Simulation summary

With rVV10, we obtain for Sn2ZrS3Se3 (P3m1) (at 1 GPa) a lowest q = 0 optical phonon frequency ν_opt (minus sign if imaginary) of 23.15 cm⁻¹. Calculations on Li4P2O8·4H2O (P21/c) with r2SCAN yield a pressure coefficient of the band gap dE_g/dP of 49.2 meV/GPa, a calculated dE_g/d ln V of -2.01 eV, a calculated slope of the minimum direct gap vs. ln(V/V_0) of -2.21 eV and a K of 40.9 GPa. Calculations on a silver interstitial (Ag_i) in tetragonal Ta2Ca3O8 (I41/a) with r²SCAN, against HSE06's band edges yield a donor ionization energy of 1.24 eV, a defect acceptor level above the valence band edge of 4.75 eV and a deepest defect level measured from the nearest band edge of 1.24 eV. Calculations on Co6GeSi (P4/mmm) with r2SCAN yield a stiffness matrix element C11 of 355 GPa, a stiffness matrix element C12 of 92.7 GPa, a stiffness matrix element C13 of 165 GPa, a stiffness matrix element C33 of 265 GPa, a stiffness matrix element C44 of 138 GPa and a stiffness matrix element C66 of 56.6 GPa. With HSE06, we obtain for monoclinic PrICl2 (P21/m) (remark: 4f levels left out) a calculated smallest direct band-gap energy E_g,dir of 3.94 eV, a calculated band gap with SOC of 3.71 eV and a calculated min. direct gap (incl. SOC) of 3.71 eV. Calculations on P63/mmc Li3P(10-10) on P63/mmc Na3P(0001), fit 2 with r²SCAN+rVV10 yield a work of separation of 0.720 J m⁻², a minimum distance across the interface d_min of 2.46 angstrom and a potential step due to the interface dipole of 0.120 eV. Calculations on monoclinic Li3VO4 (lithium orthovanadate) (P2/c) (under uniaxial strain of -3% in the [010] direction, other dimensions fixed) with HSE06 yield a calculated lowest direct band-gap energy E_dir of 3.928 eV, an E_strained − E_unstrained of 5.334 meV atom⁻¹ and a uniaxial stress (tension positive) of -6.517 GPa. When unstrained Li3VO4 (Pmn21) is measured, the optical gap is 3.87 eV (single crystal, UV-visible transmission edge). With r2SCAN, we obtain for Heusler GaMnRu2 a reflectivity (450 nm) of 59 %, a reflectivity (550 nm) of 57 %, a reflectivity (633 nm) of 58 % and a reflectivity (650 nm) of 59 %. With r²SCAN + SOC, we obtain for holes in AgSbS (Pnma) (remark: The undoped crystal's own electrons and holes change the coefficient by 10 μV/K or more up to 10¹⁸ per cm³ at 300 K, up to 10¹⁹ at 600 K and up to 10²⁰ at 900 K, and the second set's often at heavier doping and lower temperature too. Those values, of which some even have their sign reversed, hang on the gap, and on giving electrons and holes the same relaxation time. r2SCAN usually makes a gap too narrow) a thermopower at 900 K for a doping level of 1e+18 cm⁻³ of -58 uV/K, a thermopower at 900 K for a doping level of 1e+20 cm⁻³ of 200 uV/K and a thermopower at 900 K for a doping level of 1e+21 cm⁻³ of 111 uV/K. Calculations on the GeS(001) (Pnma)/SrIn2P2(0001) (P63/mmc) heterojunction with r²SCAN+rVV10 with HSE06 band edges yield a valence band offset of GeS with respect to SrIn2P2 of -0.534 eV and a conduction band offset of GeS with respect to SrIn2P2 of 0.152 eV. Calculations on R-3 CaPtF6(01-12) on Cmcm Ta3N5(001) with r²SCAN+rVV10 yield a work of separation of 1.05 J m⁻², a minimum distance across the interface d_min of 2.01 angstrom and a potential step due to the interface dipole of 0.851 eV. Calculations on cubic AlZnAu (F-43m) with r2SCAN yield an avg. Bader charge (Au) of -2.19 e, an avg. Bader charge (Zn) of 0.41 e and an avg. Bader charge (Al) of 1.78 e.